Calculated properties

| compound | space group | case | theory | cell volume per atom [A^3/atom] | experiment |
|---|---|---|---|---|---|
| BaSrCaMg | Pmm2 | 3 + 3 superlattice | r²SCAN | 45.8 | - |
| AcAl2 intermetallic | P6/mmm, #191 | - | r²SCAN | 28.1 | - |
| Ba5Ru2O10 (barium ruthenium oxide) | C2221, #20 | - | r²SCAN | 16.3 | Ba5Ru2O10 (P63/mmc): volume = 16.32 Å³/atom (293 K, diffraction) |
| LuIn3O6 (lutetium indium oxide) | R3, #146 | - | r²SCAN | 13.0 | - |